tetragonal Nd4Na5Si4O16F in I-4
functional: HSE06
remark: 4f levels left out
calculated least direct gap: 6.36 eV

Pb4SnS5 in I4/mmm
functional: HSE06
calculated least direct gap: 0.38 eV
calculated band gap with spin-orbit coupling: 0.00 eV
measured: Pb0.8Sn0.2S (alloy, Pnma): band gap = 1.22 eV (295 K, diffuse reflectance)

monoclinic aluminum tribromide in P21/c
functional: r2SCAN+D3
calculated least direct gap: 4.68 eV

monoclinic PtNiS2Cl2 in P2/m
functional: HSE06
calculated least direct gap: 1.86 eV